Computed values

| Crystal | Space group | Case | Theory | Remark | Result | lab value |
|---|---|---|---|---|---|---|
| Al$_6$Fe$_6$Ho | Immm, No. 71 | - | r²SCAN | - | volumetric mass density 6.01 g cm⁻³; energy above the lowest-energy combination of other phases -6 meV per atom; DOS(E$_F$) 0.46 per eV per atom | - |
| TaN | P63/mmc | - | r²SCAN | - | volumetric mass density 15.28 g cm⁻³; energy above the lowest-energy combination of other phases 112 meV per atom; crystal binding energy relative to isolated atoms 7.62 eV atom⁻¹; DOS(E$_F$) 0.14 per eV per atom | TaN (hexagonal, P-62m): density = 14.1 g/cm³ (directly measured, not X-ray density), cohesive energy = 7.8 eV per atom (atomization enthalpy at 298 K, thermochemical cycle) |
| ZrTi2C | P2/m | - | r²SCAN | - | volumetric mass density 5.25 g cm⁻³; energy above the lowest-energy combination of other phases 34 meV per atom; crystal binding energy relative to isolated atoms 6.20 eV atom⁻¹; DOS(E$_F$) 0.72 per eV per atom | - |
| MnP-type CrP | Pnma, No. 62 | non-spin-polarized | r²SCAN | - | volumetric mass density 5.75 g cm⁻³; crystal binding energy relative to isolated atoms 3.86 eV atom⁻¹; DOS(E$_F$) 0.655 per eV per atom | CrP (MnP type, Pnma): density = 5.46 g/cm³ (powder, direct density measurement) |
| η-Cu$_2$OTi$_4$ | - | - | r²SCAN | - | volumetric mass density 6.02 g cm⁻³; energy above the lowest-energy combination of other phases -38 meV per atom; crystal binding energy relative to isolated atoms 5.15 eV atom⁻¹; DOS(E$_F$) 0.56 per eV per atom | - |
| HfP$_2$Se$_6$ | Fdd2, No. 43 | - | r²SCAN+rVV10 | - | volumetric mass density 4.54 g cm⁻³ | - |
| ScZr3N5 | C2/m | - | r²SCAN | - | volumetric mass density 5.46 g cm⁻³; energy above the lowest-energy combination of other phases 24 meV per atom; crystal binding energy relative to isolated atoms 6.87 eV atom⁻¹ | - |
| Fe$_3$Mg$_2$Ni$_9$P$_7$ | P$\bar{6}$, No. 174 | - | r²SCAN | - | volumetric mass density 6.50 g cm⁻³; energy above the lowest-energy combination of other phases 2 meV per atom; crystal binding energy relative to isolated atoms 4.49 eV atom⁻¹; DOS(E$_F$) 0.40 per eV per atom | - |
| B$_{26}$P$_3$ | P$\bar{1}$, No. 2 | - | r²SCAN | - | volumetric mass density 2.57 g cm⁻³; energy above the lowest-energy combination of other phases 28 meV per atom; crystal binding energy relative to isolated atoms 6.11 eV atom⁻¹ | - |
| Sr2AuTl | Fm-3m | - | r²SCAN | - | volumetric mass density 7.86 g cm⁻³; energy above the lowest-energy combination of other phases 98 meV per atom; crystal binding energy relative to isolated atoms 2.85 eV atom⁻¹; DOS(E$_F$) 0.65 per eV per atom | - |
| a-Hf$_{0.75}$Si$_{0.25}$O$_x$N$_y$ (N/(N+O) = 0.16) | - | - | r²SCAN+rVV10 | a learned potential made the glass | specific mass 7.90 g cm⁻³ | - |
| HfN$_7$Nb$_2$O$_3$ScTa$_2$ | Cm, No. 8 | - | r²SCAN | - | volumetric mass density 7.28 g cm⁻³; energy above the lowest-energy combination of other phases 39 meV per atom; crystal binding energy relative to isolated atoms 7.02 eV atom⁻¹ | - |
| Fe$_{85}$P$_{15}$ metallic glass | - | - | r²SCAN | a learned potential made the glass | gravimetric density 7.233 g cm⁻³; average CN 12.418; average nearest-neighbor bond length 2.570 Å; formation energy relative to the pure elements -0.056 eV atom⁻¹ | - |
| CaRh$_3$Sn$_2$ | P6/mmm, No. 191 | - | r²SCAN | - | volumetric mass density 8.22 g cm⁻³; crystal binding energy relative to isolated atoms 4.73 eV atom⁻¹; DOS(E$_F$) 0.41 per eV per atom | - |
| Cs3Sc8Zr4O8N8 | R-3m | - | r²SCAN+rVV10 | - | volumetric mass density 5.18 g cm⁻³; energy above the lowest-energy combination of other phases 34 meV per atom; crystal binding energy relative to isolated atoms 6.57 eV atom⁻¹; DOS(E$_F$) 0.13 per eV per atom | - |
| Ni$_5$SnZn$_2$ | I4/mmm, No. 139 | - | r²SCAN | - | volumetric mass density 9.35 g cm⁻³; energy above the lowest-energy combination of other phases 22 meV per atom; crystal binding energy relative to isolated atoms 3.86 eV atom⁻¹; DOS(E$_F$) 0.46 per eV per atom | - |
| Ba$_3$Bi$_2$Pd$_4$Sb$_2$ | P$\bar{3}$m1, No. 164 | - | r²SCAN+rVV10 | - | volumetric mass density 7.69 g cm⁻³ | - |
| GaIn$_3$Sb$_4$ | P$\bar{4}$3m, No. 215 | - | r²SCAN+rVV10 | - | volumetric mass density 5.66 g cm⁻³; energy above the lowest-energy combination of other phases 12 meV per atom; crystal binding energy relative to isolated atoms 2.96 eV atom⁻¹ | - |
| BErH$_6$ | P$\bar{1}$, No. 2 | - | HSE06+D3 | - | volumetric mass density 4.86 g cm⁻³ | - |
| GaNiSn | Cmce, No. 64 | - | r²SCAN | - | volumetric mass density 8.12 g cm⁻³; energy above the lowest-energy combination of other phases 132 meV per atom; crystal binding energy relative to isolated atoms 3.74 eV atom⁻¹; DOS(E$_F$) 0.31 per eV per atom | - |
| GaHf$_2$O$_4$ | P$\bar{1}$, No. 2 | - | r²SCAN | - | volumetric mass density 9.06 g cm⁻³; energy above the lowest-energy combination of other phases 95 meV per atom; crystal binding energy relative to isolated atoms 7.01 eV atom⁻¹; DOS(E$_F$) 0.05 per eV per atom | - |
| O$_5$TiW | C2/m, No. 12 | - | r²SCAN | - | volumetric mass density 5.69 g cm⁻³; energy above the lowest-energy combination of other phases 64 meV per atom; crystal binding energy relative to isolated atoms 6.52 eV atom⁻¹ | - |
| GdLuO$_3$ | R3c, No. 161 | - | r²SCAN | - | volumetric mass density 8.81 g cm⁻³; energy above the lowest-energy combination of other phases 41 meV per atom; crystal binding energy relative to isolated atoms 7.12 eV atom⁻¹ | - |
| Cu$_{14}$P$_{18}$Zr$_{68}$ metallic glass | - | - | r²SCAN | a learned potential made the glass | gravimetric density 6.479 g cm⁻³; average CN 11.823; average nearest-neighbor bond length 3.029 Å; formation energy relative to the pure elements -0.524 eV atom⁻¹ | - |
| Al$_3$IrMo | Pnma, No. 62 | - | r²SCAN | - | volumetric mass density 8.48 g cm⁻³; energy above the lowest-energy combination of other phases 56 meV per atom; crystal binding energy relative to isolated atoms 5.31 eV atom⁻¹; DOS(E$_F$) 0.35 per eV per atom | - |
| In$_3$NiO$_6$ | R$\bar{3}$, No. 148 | - | r²SCAN+U | - | volumetric mass density 6.85 g cm⁻³; energy above the lowest-energy combination of other phases 45 meV per atom | - |
| B$_9$Nb$_{21}$Ni$_{61}$Ta$_9$ metallic glass | - | - | r²SCAN | a learned potential made the glass | gravimetric density 9.768 g cm⁻³; formation energy relative to the pure elements -0.160 eV atom⁻¹ | - |
| La$_4$OSn$_2$ | I4/mmm, No. 139 | - | r²SCAN | - | volumetric mass density 6.39 g cm⁻³; energy above the lowest-energy combination of other phases 34 meV per atom; crystal binding energy relative to isolated atoms 5.06 eV atom⁻¹; DOS(E$_F$) 0.47 per eV per atom | - |
| AuCr2SbO4 | P3 | - | r²SCAN+U+rVV10 | - | volumetric mass density 7.28 g cm⁻³; energy above the lowest-energy combination of other phases 80 meV per atom; DOS(E$_F$) 0.06 per eV per atom | - |
| AlB$_4$Mg | P6/mmm, No. 191 | superlattice with a 1 + 1 repeat | r²SCAN | - | volumetric mass density 2.939 g cm⁻³; ⟨d$_{NN}$⟩ 1.975 Å; unit-cell parameter a 3.031 Å; lattice constant c 6.714 Å; average bond length from Al to its 12 closest atoms 2.352 Å; average bond length from Mg to its 12 closest atoms 2.500 Å | AlB4Mg (P6/mmm): a = 3.047, c = 6.724 Å (298 K, synchrotron X-ray powder diffraction) |
| As$_3$SbSn$_2$Zn$_2$ | C2, No. 5 | - | r²SCAN+rVV10 | - | volumetric mass density 5.62 g cm⁻³; energy above the lowest-energy combination of other phases 14 meV per atom; crystal binding energy relative to isolated atoms 2.98 eV atom⁻¹ | - |
| Mo$_2$N$_5$Y | C2/c, No. 15 | - | r²SCAN | - | volumetric mass density 6.74 g cm⁻³; energy above the lowest-energy combination of other phases -62 meV per atom; crystal binding energy relative to isolated atoms 5.84 eV atom⁻¹ | - |